Calculated properties

When BaSrCl4 (P4/mmm) is calculated with DFT-PBEsol, the density ρ is 3.442 g/cm³, the average nearest-neighbor distance is 3.036 Å, the mean bond length at the Sr site for 8-fold coordination is 3.023 Å and the mean bond length at the Ba site for 8-fold coordination is 3.104 Å.
We ran GLLB-SC on wurtzite beryllium sulphide and found that its calculated E_g (direct) is 7.045 eV.
We ran r2SCAN+D4 on GeSe (Pnma) and found that its electron effective mass is 0.27 m0.
We ran isotropic Eliashberg theory in PBEsol on Hf2SbTe (P-6m2, no. 187) and found that its superconducting critical temperature T_c from the isotropic Eliashberg equations is 0.7 K.
When LaOPZn (P4/nmm, no. 129) is calculated with DFT-r2SCAN, the formation energy is -2.09 eV atom⁻¹.
We ran r2SCAN+rVV10 on CuLuSrTe3 (Cmcm, no. 63) and found that its average volume per atom is 28.6 Å^3/atom.
Experimentally, ClGdH2O2 (P21/m) has a volume of 12.00 Å³/atom (141 K, diffraction). We ran r2SCAN+rVV10 on ClGdH2O2 (P21/m, no. 11) and found that its average volume per atom is 11.8 Å^3/atom.
We ran DFT (LDA) on a (11-20) slab of GeSi5 (P3m1, no. 156) (H-capped slab of thickness 3.9 Å) and found that its surface IP is 5.01 eV.
We ran DFT-r2SCAN on vanadium(III) oxyhydroxide (VO(OH)) (Pmn21, no. 31) and found that its formation energy is -2.06 eV atom⁻¹.
We ran DFT-r2SCAN on InNaTe2 (I-42d, no. 122) and found that its density ρ is 4.25 g/cm³, its energy relative to competing phases is -15 meV/atom and its cohesive energy is 2.76 eV atom⁻¹.
When BeMoO4 (P3121) (temperature: 1200) is calculated with PET-MAD, by heating in classical dynamics, the first structural phase transition temperature (change in average-structure symmetry, MD with a universal MLIP) is 412 K.
We ran DFT-r2SCAN on AuCuF6K2 (I4/mmm, no. 139) and found that its formation energy is -2.08 eV atom⁻¹.
We ran r2SCAN+rVV10 on In5LiTe8 (P-42m, no. 111) and found that its magnetization M is 0.00 μB per atom.
When InB2N2P (I-4m2) is calculated with MACE-MPA-0 (machine-learned potential) (remark: doubtful: it relaxed to a cell whose proportions differ from the given one's by over 8%; without LO-TO splitting), the ω_max(Γ) is 653 cm^-1.
When stannite-type CuInMn2Se4 (I-42m, no. 121) is calculated with DFT-r2SCAN, the magnetization M is 0.00 μB per atom.
We ran r2SCAN+rVV10 on Br4TlY (P2/c, no. 13) and found that its formation energy is -1.72 eV atom⁻¹.